DFT results

According to r2SCAN with HSE06 band edges, Mo_As in SrAs2O6 (P-31m) (in the growth limit that most favours this defect) has a formation energy E_f of the defect with charge +1 for a Fermi level at the top of the valence band of -1.70 eV, a formation energy E_f of the defect with charge 0 for a Fermi level at the top of the valence band of 1.30 eV and a formation energy E_f of the defect with charge -1 for a Fermi level at the top of the valence band of 6.45 eV.
According to HSE06, TiNi3Au2 (Cmmm) has an electronic density of states near the Fermi level (within about 0.2 eV) of 0.343 states/eV per atom.
At the r2SCAN+U shifted to the HSE06 gap level, CsMo3O9 (C2/m) shows a refractive index in the long-wavelength limit of 2.57, a high-frequency dielectric constant of 6.63, a refractive index at a wavelength of 589 nm of 2.21, a Δn (long-wavelength limit) of 0.936, a Δn at 589 nm of 1.535 and a direct absorption edge (α = 1 μm⁻¹) of 1.18 eV.
At the r2SCAN level, ScHf2TiP4 (P2/m) shows a ħω_p of 3.52 eV, a √⟨v_F²⟩ of 4.89 ×10⁵ m/s, an interconnect figure of merit ρλ of 21.4 ×10⁻¹⁶ Ω m², a minimum plasma frequency of 2.66 eV, a largest principal plasma frequency of 3.99 eV and a ρ0λ along the best axis of 17.0 ×10⁻¹⁶ Ω m².
At the r2SCAN level, ZrNiSi (P21/m) shows an E_f of -0.92 eV per atom.
According to r2SCAN, Sc7Al3 (Immm) has a mean atoms-in-molecules (AIM) charge on Sc of 1.09 e and a mean atoms-in-molecules (AIM) charge on Al of -2.39 e.
At the r2SCAN level, Sc2InAlN4 (P4mm) ((001) in-plane biaxial strain of +2.25%) shows a total energy per atom referenced to zero strain of 11.54 meV per atom and a mean in-plane stress (negative in compression) of 7.251 GPa.
According to r2SCAN+SOC, electrons in La3CuSiS7 (P63) has a (PF/τ)_max (300 K) of 6.8 ×10¹⁰ W/(m K² s), a (PF/τ)_max (600 K) of 12 ×10¹⁰ W/(m K² s) and a (PF/τ)_max (900 K) of 15 ×10¹⁰ W/(m K² s).
According to r2SCAN, MgZrPt (Pnma) has a Zr 4d projected DOS at the Fermi level (states/eV per Zr atom) of 1.21 and a Pt 5d projected DOS at the Fermi level (states/eV per Pt atom) of 0.20.
According to r2SCAN+rVV10, Sc2Zr3O4N2I4 (P-3m1) has a net magnetization of 0.00 Bohr magnetons per atom.
According to r2SCAN+rVV10 with HSE06 band edges, Al(110) on a CaP(10-10) substrate (remark: this method failed a lab check: a barrier's change between two metals on one substrate) has an n-SBH of 0.334 eV and a p-SBH of 0.692 eV.
At the HSE06 level, TaIrSi (F-43m) shows a computed minimum direct band gap of 2.24 eV, a computed energy gap including spin-orbit interaction of 1.42 eV and a computed SOC-corrected minimum direct gap of 2.26 eV.
According to HSE06, Gd_Hf in non-crystalline HfSiO (atomic ratio Hf:Si:O = 16.7:16.7:66.7) (remark: this method failed its lab check; a learned potential made the glass) has a SD of the (0/-1) level above EV over sites of 0.29 eV.
According to r2SCAN, LaAlGe (P6/mmm) has a resistivity ρ at 300 K of 54.5 uOhm cm. As measured, LaAlGe (body-centred tetragonal, LaPtSi type, I41md) has a resistivity of 68 μΩ cm (single crystal, 300 K).
At the r2SCAN level, Ba2Pd3ZnSn4 (P-4m2) shows a shortest Pd–Sn bond length of 2.73 Å, a shortest Zn–Sn bond length of 2.75 Å and a shortest Ba–Sn bond length of 3.59 Å.
At the r2SCAN level, neutral V_Sr in SrAgTeF (P4/nmm) (Sr-rich limit) shows a formation energy of 5.31 eV.
According to PET-OMAD-S (machine-learned potential), WMoRu2 (P4/mmm) has a bulk elastic modulus of 301 GPa.
At the PBEsol level, TiO2-II (+2.4% uniaxial strain parallel to [010]) (remark: without LO-TO splitting) shows a highest-frequency Γ mode without LO–TO splitting of 802 cm-1. Experiment gives unstrained TiO2 (rutile, P42/mnm) a highest zone-centre phonon of 826 cm⁻¹ (B2g, highest Raman-active mode).
According to r2SCAN+U, La5FeRe3O16 (P-1) has a stiffness coefficient c44 of 64.4 GPa, a stiffness coefficient c55 of 71.1 GPa, a stiffness coefficient c66 of 71.7 GPa, a stiffness coefficient c14 of 6.3 GPa, a stiffness coefficient c15 of -0.7 GPa and a stiffness coefficient c16 of -12.6 GPa.
At the r2SCAN level, Ti3V2Mn3 (Immm) shows a stiffness coefficient c11 of 223 GPa, a stiffness coefficient c12 of 27.3 GPa, a stiffness coefficient c13 of 40.1 GPa, a stiffness coefficient c22 of 218 GPa, a stiffness coefficient c23 of 65.4 GPa and a stiffness coefficient c33 of 207 GPa.
According to r2SCAN+D3(BJ)-ATM, BaIn2O4 (I41/amd) (remark: without LO-TO splitting) has a highest-frequency Γ mode without LO–TO splitting of 602 cm-1.
According to r2SCAN, YAM (Y4Al2O9) has a √⟨u_a²⟩ of O at 298 K of 0.083 Å, a root-mean-square displacement of oxygen atoms along b at 298 K of 0.081 Å and an rms vibrational amplitude of oxygen in the c direction at 298 K of 0.092 Å.
At the r2SCAN level, U2Pt2Sn (P42/mnm) shows a magnitude of the U spin magnetic moment with spin-orbit coupling of 1.97 Bohr magnetons and a net spin magnetisation including spin-orbit coupling of 0.09 μB per formula unit.
At the r2SCAN with HSE06 band edges level, N_O in Ruddlesden-Popper Ba2SnO4 (I4/mmm) (Wyckoff position 4c at (0, 0.5, 0), growth conditions giving the defect its lowest formation energy) shows a formation energy with the Fermi level at midgap of 2.53 eV.